Computed values

Eu4Sb2O (I4/mmm), +1.6% biaxial strain in the (001) plane by DFT (r2SCAN) (remark: doubtful: the average over energy may be far from the value at the Fermi level itself, and can even change the other way) => mean density of states in a window of roughly ±0.2 eV centred on E_F 0.360 states/eV per atom
La2Cu4Zn2GaSn (C222) by DFT (r2SCAN) => mean density of states in a window of roughly ±0.2 eV centred on E_F 0.583 states/eV per atom
BaSrZnAl (R3m, no. 160), (11-20) surface plane, d_slab = 8.9 Å by hybrid DFT (HSE06) => mean density of states in a window of roughly ±0.2 eV centred on E_F 0.912 states/eV per atom
Ti2Ta (P6/mmm), (10-11) surface, 9.1 Å film by HSEsol (remark: doubtful: the cells may differ in a second way, such as a distortion that only some of them made, so their differences needn't come from the stated change) => mean density of states in a window of roughly ±0.2 eV centred on E_F 1.103 states/eV per atom
Fe2Mn2Al (R-3m, no. 166) by DFT (r2SCAN) => mean density of states in a window of roughly ±0.2 eV centred on E_F 0.535 states/eV per atom, spin polarization P close to the Fermi level -27.59 %, largest atomic spin magnetic moment 3.466 μ_B
Y2Li2In (P4/mbm), on the lattice of Y2Cu2In by DFT (r2SCAN) => mean density of states in a window of roughly ±0.2 eV centred on E_F 1.146 states/eV per atom
FeNi3Al4 (P4/mmm) by r²SCAN+SOC => mean density of states in a window of roughly ±0.2 eV centred on E_F 0.562 states/eV per atom
D022-Mn3Ga (I4/mmm, no. 139) by PBEsol+SOC => mean density of states in a window of roughly ±0.2 eV centred on E_F 0.767 states/eV per atom, largest atomic spin magnetic moment 3.008 μ_B, maximum absolute site-resolved orbital moment m_orb 0.019 μ_B; vs observed: ordered moment 2 μB (powder, for Mn, neutron diffraction)